* Ag4 Cd2 Ge1 S8 Sn1 [#6], pressurized to 3 GPa: r2SCAN cell parameter a 6.639 Å, length of lattice vector b 7.755 Å, lattice constant c 7.040 Å, theoretical density 5.058 g/cm3, average nearest-neighbour interatomic distance 2.369 Å, minimum first-shell coordination distance d_min of Ag 2.458 Å
* N1 O2 Ti1 Y1 [#24]: HSE06 cell parameter a 5.436 Å, length of lattice vector b 5.473 Å, lattice constant c 7.639 Å, theoretical density 5.342 g/cm3, average nearest-neighbour interatomic distance 2.024 Å
* Pd1 Pt1 Se4 [#2]: r²SCAN+D3(BJ) cell parameter a 3.745 Å, length of lattice vector b 6.238 Å, lattice constant c 6.239 Å, theoretical density 8.459 g/cm3, average nearest-neighbour interatomic distance 2.512 Å, average distance from Pd to its 6 nearest neighbors 2.526 Å
* Cu2 Ir1 [#164], substitutional Ag impurity at the Cu site (AgCu), on 1 of 18 sublattice sites: r2SCAN cell parameter a 2.651 Å, lattice constant c 6.356 Å, average nearest-neighbor distance at the 12-coordinate dopant site 2.668 Å, relative change in volume per atom 1.470 %
* B3 N1 O10 Pb3 [#62]: BLYP (remark: it relaxed far from the starting structure) cell parameter a 10.908 Å, length of lattice vector b 8.352 Å, lattice constant c 11.493 Å [measured: a = 10.348, b = 7.891, c = 11.212 Å (293 K, diffraction, on the paper's own axes)]
* Mg1 Sn2 [#155]: PBEsol cell parameter a 5.685 Å, lattice constant c 15.81 Å
* Hf2 S4 Se6 Sn3 [#156]: r²SCAN+D3(BJ) cell parameter a 3.737 Å, lattice constant c 30.55 Å
* γ-cuprous bromide: r²SCAN-L cell parameter a 5.674 Å [measured: a = 5.68 Å (cubic)]
* Y3GaN [R-3m], Si substituting for Ga, 1 in 7: r2SCAN cell parameter a 6.688 Å, lattice constant c 8.190 Å, average nearest-neighbor distance at the 12-coordinate dopant site 3.335 Å, relative change in volume per atom -0.481 %
* Mo1 Ni5 [#65]: r2SCAN cell parameter a 3.566 Å, length of lattice vector b 10.54 Å, lattice constant c 3.577 Å, theoretical density 9.621 g/cm3, average nearest-neighbour interatomic distance 2.483 Å
* Hf1 O4 Sn1 [#65]: HSE06 cell parameter a 6.760 Å, length of lattice vector b 6.809 Å, lattice constant c 3.190 Å, theoretical density 8.169 g/cm3, average nearest-neighbour interatomic distance 2.067 Å
* Al2 Cs1 Rb1 S4 [#5]: r2SCAN cell parameter a 7.468 Å, length of lattice vector b 12.11 Å, lattice constant c 5.766 Å, theoretical density 2.766 g/cm3, average nearest-neighbour interatomic distance 2.595 Å, angle β between the conventional lattice vectors a and c 112.7 deg